Experimentally, YbCuAs2 (P4/nmm) has a volume of 17.98 Å³/atom (diffraction). Within r2SCAN, YbCuAs2 in P4/nmm is found to have a volume of 18.5 Å³ per atom.

Within PBEsol, the (010) facet of Co$_{3}$Al$_{4}$ intermetallic in #8 (d$_{slab}$ = 4.1 Å) is found to have a surface energy of 2.39 J/m².

Within PBEsol, ordered Mg$_{0.5}$Zn$_{0.5}$O in #156 (under biaxial strain of -1.5% in the (0001) plane) is found to have an elastic constant C33 of 204.0 GPa, an elastic constant C44 of 37.55 GPa, an energy relative to the unstrained cell of 3.827 meV/atom, a mean in-plane stress, positive in tension of -3.104 GPa, a Poisson's ratio (Hill average) of 0.365 and a longitudinal speed of sound in a polycrystal of 6.748 km/s.

Experimentally, Ti (P63/mmc) at ambient pressure has a plasma energy of 2.52 eV (Drude fit by eye to infrared optical constants). α-Ti in P63/mmc (at 4.5 GPa) was studied in PBEsol, where its density of states within about 0.2 eV of the Fermi level equals 1.026 states/eV per atom, its Drude plasma energy (mean over directions) equals 4.067 eV, its Drude plasma energy (in the basal plane) equals 4.024 eV, its Drude plasma energy (along c) equals 4.153 eV, its resistivity times mean free path, ρλ (mean over directions) equals 11.05 10⁻¹⁶ Ω m² and its resistivity times mean free path, ρλ (in the basal plane) equals 12.11 10⁻¹⁶ Ω m².